{"compound": "rock-salt zirconium nitride", "space_group": "#225", "system": "under biaxial strain of +3% in the (111) plane", "method": "HSE06", "theoretical VBM–CBM gap [eV]": 0.00, "lab value": "unstrained ZrN (Fm-3m): band gap = 0 eV (a metal, no gap)"}
{"compound": "Ru2Al3", "space_group": "P-3m1", "method": "HSE06", "theoretical VBM–CBM gap [eV]": 0.00}
{"compound": "KSiBO4", "space_group": "#159", "method": "HSE06", "theoretical VBM–CBM gap [eV]": 7.31}
{"compound": "NaCuNpBr6", "space_group": "P-31c", "method": "r2SCAN+U+rVV10", "theoretical VBM–CBM gap [eV]": 0.94}
{"compound": "LuCuO3", "space_group": "#221", "method": "TM", "theoretical VBM–CBM gap [eV]": 0.00}
{"compound": "Ta5Fe3", "space_group": "#193", "method": "r²SCAN", "theoretical VBM–CBM gap [eV]": 0.00}
{"compound": "SnTi2Se6", "space_group": "#148", "method": "rSCAN", "theoretical VBM–CBM gap [eV]": 0.00}
{"compound": "Sr2ZnO3", "space_group": "Pnma", "method": "GW (G₀W₀@r2SCAN)", "theoretical VBM–CBM gap [eV]": 4.47}